According to PBE0, CdI2-type NiO2 (initial structure: P-3m1) has a computed band gap of 3.0 eV.

At the BEEF-vdW level, Si in Ia-3 shows a computed band gap of 0.0 eV. Experimentally, it has a band gap of 0.03 eV (far-infrared transmission).

According to HSE06 hybrid DFT, Al5Sb3Te3 in Cm, No. 8 has a computed band gap of 1.7 eV.

At the B3LYP level, SrSeO4 in P21/c shows a computed band gap of 6.0 eV.

At the WC level, MgCdC2N4 in R-3m, No. 166 shows a computed band gap of 2.8 eV.

According to GW (G0W0 from LDA), InSeBr in P63mc has a computed band gap of 2.5 eV.

According to DFT-LDA, TeS in P1, No. 1 (-3% (001) biaxial strain, out-of-plane dimension fixed) has a computed band gap of 0.5 eV.

According to r2SCAN meta-GGA, ErPaMoO6 in P42nm, No. 102 (remark: 4f levels left out) has a computed band gap of 0.5 eV.

According to GGA-PBEsol, SnSi3O8 in C2 has a computed band gap of 3.5 eV.

According to HSE06 hybrid DFT, CeThS4 in P4/mmm, No. 123 has a computed band gap of 1.6 eV.

At the r2SCAN meta-GGA level, Sc2PtGe in P21/m, No. 11 shows a computed band gap of 0.0 eV.

According to HSE06 hybrid DFT, ErP3O9 in Cc (remark: 4f levels left out) has a computed band gap of 7.7 eV.

According to r2SCAN meta-GGA, Zn2ZrMo4N8 in P2/m, No. 10 has a computed band gap of 0.0 eV.

According to HSE06 hybrid DFT, Gd3SbO3 in C2/m, No. 12 has a computed band gap of 1.1 eV.

According to r²SCAN+rVV10, C4H8N6 in P21/c, No. 14 has a computed band gap of 3.3 eV.

At the r²SCAN+rVV10 level, HfP2Se7 in Fmmm, No. 69 shows a computed band gap of 0.0 eV.

At the HSE12 level, Ba2LaNbO6 in C2/m (+4.5% shear strain between [010] and [100]) shows a computed band gap of 5.1 eV.

According to HSE06 hybrid DFT, Nb2CS2 in R-3m, No. 166 has a computed band gap of 0.0 eV. As measured, Nb2CS2 (MXene) has a band gap of 0 eV (a metal, no gap).

According to PBEsol+DMFT, W3VCN in Imm2, No. 44 ((010) in-plane biaxial strain of -1.5%) has a computed band gap of 0.0 eV.

According to B3LYP, ScGa3Al8P12 in P1, No. 1 has a computed band gap of 3.0 eV.

At the HSE06 hybrid DFT level, Sr2CaSn2 in C2/m shows a computed band gap of 0.0 eV.

According to HSE06 hybrid DFT, MnVO4 in Cm has a computed band gap of 2.0 eV.

At the DD-RSH-CAM level, CdZnSi2Sb4 in I-4, No. 82 shows a computed band gap of 0.8 eV.

According to HSE06 hybrid DFT, Nb3Au2 in I4/mmm, No. 139 (+2.4% (001) biaxial strain, out-of-plane dimension fixed) has a computed band gap of 0.0 eV.